DFT results

Formula & Symmetry & System & observed & Theory & Mean atomic volume [A^3/atom] \\
\hline
cubic Ag7 Pd1 & Fm$\bar{3}$m, No. 225 & - & - & r2SCAN meta-GGA & 16.9 \\
rhombohedral silver indium sulfide (AgInS$_2$) & R3m, No. 160 & - & AgInS2 (R-3m): volume = 19.76 Å³/atom (diffraction) & MACE-MPA-0 (machine-learned potential) & 25.6 \\
monoclinic Co2 Si1 Y2 & C2/c, No. 15 & - & - & r2SCAN meta-GGA & 17.7 \\
Ruddlesden-Popper bilayer calcium ruthenate & - & - & - & r2SCAN meta-GGA & 12.1 \\
Ta4Cu3 & P6/mmm & - & - & EAM (force field) & 15.4 \\
tetragonal Al1 Ga1 Pt1 & P4/nmm, No. 129 & - & - & r2SCAN meta-GGA & 17.2 \\
rhombohedral Er1 S2 Tl1 & R$\bar{3}$m, No. 166 & - & volume = 25.41 Å³/atom (diffraction) & MACE-MPA-0 (machine-learned potential) & 26.0 \\
Ti3Mo3Ge2Si & P-62m & -1% uniaxial strain along [0001] & - & PET-MAD-S 1.6 (machine-learned potential) & 15.4 \\
YInO3 & Pnma & - & YInO3 (P63cm): volume = 13.86 Å³/atom (diffraction) & GGA-PBEsol & 12.8 \\
rhombohedral Cd1 Hg4 Se2 Te3 & R3m, No. 160 & - & - & DFT-LDA & 31.5 \\
rhombohedral Cr1 F10 Mn4 & R$\bar{3}$m, No. 166 & - & - & r²SCAN+U & 11.6 \\
rhombohedral Mg3 S3 Se2 Zn2 & R3m, No. 160 & - & - & r2SCAN meta-GGA & 22.8 \\
Rb3Pr3P4S16 & P-1 & - & volume = 26.72 Å³/atom (diffraction) & r²SCAN+rVV10 & 26.6 \\
PdCu2Zn5 & I4/mmm & - & - & r2SCAN meta-GGA & 13.2 \\
TaO2 & I41/amd & - & TaO2 (I41/a): volume = 11.31 Å³/atom (diffraction) & r2SCAN meta-GGA & 11.7 \\
cubic Cu1 Sn1 Ta6 & Pm$\bar{3}$, No. 200 & - & - & r2SCAN meta-GGA & 17.6 \\
beta-sodium ferrite & - & - & volume = 13.60 Å³/atom (diffraction) & HSE06 hybrid DFT & 13.6 \\
cubic Hf1 Mn4 W1 & F$\bar{4}$3m, No. 216 & +3% strain applied along the [111] axis & - & PET-OMAD-S (machine-learned potential) & 12.8 \\
tetragonal Ge1 Hf2 O8 Si1 & I$\bar{4}$m2, No. 119 & - & - & HSE06 hybrid DFT & 11.1 \\
monoclinic O12 Tm5 V2 & C2/m, No. 12 & - & - & r²SCAN+U & 12.1 \\
orthorhombic Hg2 In1 K1 Se4 & I222, No. 23 & - & - & PET-OMat-S+D3(BJ) (machine-learned potential) & 30.2 \\
Al4NPAs2 & Amm2 & - & - & GGA-PBEsol & 18.5 \\
monoclinic C$_{24}$H$_{14}$N$_2$ & P2$_1$, No. 4 & - & - & r²SCAN+rVV10 & 10.1 \\
monoclinic As2 Ba3 P2 Zn2 & C2/m, No. 12 & - & - & r²SCAN+rVV10 & 26.6 \\
monoclinic C$_8$H$_{18}$N$_2$O$_4$ & C2/m, No. 12 & - & volume = 8.38 Å³/atom (298 K, diffraction) & r²SCAN+rVV10 & 7.9 \\
orthorhombic Nb1 Ru3 Y2 & Cmmm, No. 65 & - & - & r2SCAN meta-GGA & 18.2 \\
rhombohedral Ba4 O6 Pt1 & R$\bar{3}$c, No. 167 & - & volume = 17.26 Å³/atom (diffraction) & r2SCAN meta-GGA & 17.5 \\
monoclinic Pt2 Se4 Te2 V1 & C2/m, No. 12 & - & - & optPBE-vdW & 23.9 \\
ZnIn2SnO6 & Ibca & - & - & r2SCAN meta-GGA & 12.4 \\
tetragonal Co1 In2 Pt9 & P4/mmm, No. 123 & - & - & r2SCAN meta-GGA & 15.6 \\
orthorhombic Ga1 O3 Sc1 & Pnma, No. 62 & - & - & r2SCAN meta-GGA & 10.0 \\
orthorhombic Cd3 Hg3 Se2 Te4 & Pmm2, No. 25 & - & - & r2SCAN meta-GGA & 33.2 \\